When Ti2Se [P6_3/mmc] (-2.4% biaxial strain parallel to (0001)) is calculated with DFT-PBEsol, the atomic volume is 16.4 Å^3/atom. As measured, unstrained Ti2Se (Pnnm) has a volume of 16.46 Å³/atom (diffraction).